Task: estimate the r2SCAN result for a (211)-oriented surface of Co3 Fe5 in Im-3m.
Answer: surface energy γ 2.91 J/m^2

Task: estimate the optB88-vdW result for Nb2 V1 in I4/mmm.
Answer: volume per atom 16.6 Å³ per atom

Task: estimate the r2SCAN+rVV10 result for C10H7FN2O2 in P21.
Answer: avg. Bader charge (C) 0.44 e, avg. Bader charge (H) 0.21 e, avg. Bader charge (O) -1.25 e, avg. Bader charge (N) -1.33 e and avg. Bader charge (F) -0.70 e

Task: estimate the B1WC result for Al1 P1 S2 Se2 in C2.
Answer: theoretical direct gap Eg,dir 2.856 eV

Task: estimate the PET-OMat-S (machine-learned potential) result for Al4 Ca2 Ga3 Li1 in P-4m2.
Answer: Hill-averaged shear modulus GH 32.24 GPa, polycrystalline Young's modulus (Hill) 79.48 GPa, elastic stiffness c11 85.84 GPa, elastic stiffness c12 28.74 GPa, elastic stiffness c13 27.70 GPa and elastic stiffness c33 107.8 GPa

Q: What does r2SCAN with HSE06 band edges give for O incorporated on the P sublattice (O(P)) in CuPt-ordered Ga2AsP (remark: further charges may be stable)?
A: The ZPL for capture of a valence-band hole (initial charge state 0) is 0.97 eV, the reorganization energy for hole capture by the q = 0 defect is 0.44 eV, the average phonon energy for hole capture in charge state 0 is 25 meV, the lower bound on the electron–phonon coupling strength (Huang–Rhys S) for hole capture at defect charge 0 is 17.6, the classical nonradiative hole-trapping barrier (defect charge 0 before capture) is 0.16 eV and the free-to-bound emission peak (radiative hole capture, initial q = 0) is 0.53 eV.

Q: What does HSE06 give for Al incorporated on the Y sublattice (Al(Y)) in cubic yttrium sesquioxide in Ia-3?
A: The spin magnetic moment in the +2 charge state is 2 μ_B, the spin magnetic moment in the +1 charge state is 1 μ_B, the spin magnetic moment in the 0 charge state is 0 μ_B and the spin magnetic moment in the -1 charge state is 1 μ_B.

Q: What does HSE06 give for Cr1 Nb3 in Immm?
A: The theoretical VBM–CBM gap is 0.00 eV.

Task: estimate the r2SCAN result for Sc1 Ti2 in Cmcm.
Answer: d(log moment)/d(log volume) 3.34 and bulk modulus B 81.6 GPa

Task: estimate the HSE06 result for ZnTe in F-43m (+0.75% shear strain between [110] and [001]).
Answer: theoretical direct gap Eg,dir 2.210 eV
When unstrained ZnTe (sphalerite, F-43m) is measured, the band gap is 2.25 eV (at Γ).

Q: What does HSE06+SOC give for electron carriers in Cu3 S2 Se2 Ta1 in Cmm2?
A: The maximum S²σ/τ at 300 K is 17 ×10¹⁰ W/(m K² s), the maximum S²σ/τ at 600 K is 33 ×10¹⁰ W/(m K² s) and the maximum S²σ/τ at 900 K is 39 ×10¹⁰ W/(m K² s).

Task: estimate the r2SCAN+rVV10 result for As1 La5 Sb4 in I4/mmm.
Answer: abs. cross section per particle volume (small sphere in water, 400–700 nm) 11 μm²/μm³ and abs. cross section per particle volume (small sphere in water, 700–1350 nm) 4.9 μm²/μm³

Q: What does r2SCAN and r2SCAN+rVV10 give for Ba1 Ca1 Cd1 Sb2 in Cmc2_1 (remark: signs depend on the cell's orientation)?
A: The electro-optical coefficient r51 is 1.07 pm/V, the electro-optical coefficient r23 is 0.84 pm/V, the electro-optical coefficient r13 is 0.64 pm/V, the electro-optical coefficient r42 is 0.54 pm/V and the electro-optical coefficient r33 is 0.15 pm/V.

Task: estimate the r2SCAN result for La5 Mg8 Si8 in C2/m.
Answer: ρλ along the worst axis 147 ×10⁻¹⁶ Ω m²

Q: What does r2SCAN give for Hf1 Nb1 Zn6 in P4/mmm?
A: The ρλ along the worst axis is 20.2 ×10⁻¹⁶ Ω m².

Q: What does r2SCAN+rVV10 give for Na2 P2 S6 Tl2 in C2/m?
A: The ∂Eg/∂p is -45.3 meV/GPa, the theoretical dE_g/d ln V is 1.10 eV, the theoretical direct band gap deformation potential ∂Eg,dir/∂ln V is -1.47 eV and the bulk modulus B is 24.3 GPa.

Q: What does r2SCAN give for Al3 Cu2 in P-3m1?
A: The dimensionless electron–phonon coupling (EPC) strength λ is 0.23, the relative contribution of the three lowest phonon branches to λ is 31 %, the superconducting critical temperature Tc is 0.00 K, the Tc^aniso is 0.00 K, the electronic specific heat coefficient γ including electron-phonon enhancement is 2.8 mJ/(K² mol of formula units) and the total DOS at the Fermi level (both spins) is 0.19 per eV per atom.

Q: What does r2SCAN+U+rVV10 give for K4MnRu4(CO3)8·8H2O in P-1?
A: The formation energy relative to the convex hull is 3 meV/atom and the mass density is 2.93 g/cc.

Task: estimate the r2SCAN+SOC result for Au1 La1 Sb2 Zn1 in P3m1.
Answer: theoretical VBM–CBM gap 0.00 eV

Task: estimate the r2SCAN result for NbN in P-62m.
Answer: bare Drude plasma energy 3.07 eV, minimum unscreened plasma energy over polarizations 2.99 eV, lowest plasmon energy 15.31 eV, interband absorption onset energy 0.64 eV, αs (opaque sample) 53 % and visible light transmittance of a 10 nm film 26 %
As measured, NbN (Fm-3m) has a plasma energy of 7.17 eV (film, 295 K, Drude-Lorentz fit to published optical spectra).

Task: estimate the HSE06 result for Np1 Te3 in Cmcm.
Answer: theoretical VBM–CBM gap 0.00 eV

Q: What does r2SCAN+rVV10 give for La1 P2 Y1 in R-3m?
A: The single-crystal elastic constant C11 is 152 GPa, the single-crystal elastic constant C12 is 42.8 GPa, the single-crystal elastic constant C13 is 56.2 GPa, the single-crystal elastic constant C33 is 143 GPa, the single-crystal elastic constant C44 is 68.7 GPa and the single-crystal elastic constant C14 is 18.7 GPa.

Q: What does r2SCAN give for Ta5Ge3 in I4/mcm?
A: The unscreened plasma energy ħω_pl is 4.0 eV, the Fermi-surface rms of the electron group velocity is 0.52 ×10⁶ m/s, the total DOS at the Fermi level (both spins) is 0.37 per eV per atom, the dimensionless electron–phonon coupling (EPC) strength λ is 0.46, the transport e-ph coupling strength (λtr) is 0.45 and the phonon energy ħω where cumulative λtr(ω) reaches λtr/2 is 14 meV.

Task: estimate the r2SCAN result for tetragonal lithium indate.
Answer: shear modulus G 61 GPa and Young's modulus of elasticity 155 GPa

Task: estimate the r2SCAN result for Pd1 Se2 Sn1 in Pmn2_1.
Answer: Drude plasma frequency 2.37 eV, rms Fermi velocity ⟨v_F²⟩^(1/2) 4.48 ×10⁵ m/s, bulk resistivity × electron mean free path 40.6 ×10⁻¹⁶ Ω m², smallest principal plasma frequency 1.28 eV, largest principal plasma frequency 3.29 eV and figure of merit ρλ along the optimal transport axis 22.5 ×10⁻¹⁶ Ω m²

Q: What does HSE06 give for wolframite-type GaTaO4 in P2/c (+1.2% biaxial strain in the (001) plane)?
A: The longest Ta–X distance (X = first-shell neighbor) is 2.134 Å and the strain along the (001) plane normal is -0.955 %.

Q: What does r2SCAN give for Cu4 Ga1 Sc5 in P4/mmm?
A: The mean Sc Bader volume is 11.7 Å^3, the mean Cu Bader volume is 22.4 Å^3 and the mean Ga Bader volume is 25.0 Å^3.

Task: estimate the PBEsol result for Li2TiN2 in P-3m1.
Answer: softest optical mode frequency at q = 0 (negative if unstable) 140.4 cm-1, ε∞ (isotropic average) 10.28 and directionally averaged long-wavelength refractive index 3.206

Q: What does HSE06 give for Ge2 Pt2 Se1 Te1 in P2_1 (+2% uniaxial strain parallel to [010])?
A: The a-axis lattice constant is 6.126 Å, the b lattice parameter is 6.278 Å, the lattice parameter c is 6.130 Å, the mass density is 10.46 g/cc, the ⟨dNN⟩ is 2.519 Å and the shortest Te–neighbor distance in the first coordination shell is 2.621 Å.

Task: estimate the r2SCAN+rVV10 result for C12H28N2O4Pd in P-1.
Answer: avg. Bader charge (N) -1.07 e, avg. Bader charge (H) 0.06 e, avg. Bader charge (Pd) 0.82 e, avg. Bader charge (C) 0.38 e and avg. Bader charge (O) -1.23 e

Task: estimate the r2SCAN+U shifted to the HSE06 gap result for Mg1 Mn1 O4 Sn1 in Imma.
Answer: theoretical absorption threshold measured from the band-gap energy 1.80 eV, direct absorption onset at α = 10 μm⁻¹ 5.12 eV, α_dir(589 nm) 0.18 per μm and ideal solar conversion efficiency of a 0.5 micron thick PV cell without phonon-assisted absorption 5.9 %

Task: estimate the r2SCAN+rVV10 result for SrHgPaBr6 in P-31c.
Answer: minimum Pa–Br interatomic distance 2.81 Å, minimum Sr–Br interatomic distance 3.05 Å and minimum Hg–Br interatomic distance 3.50 Å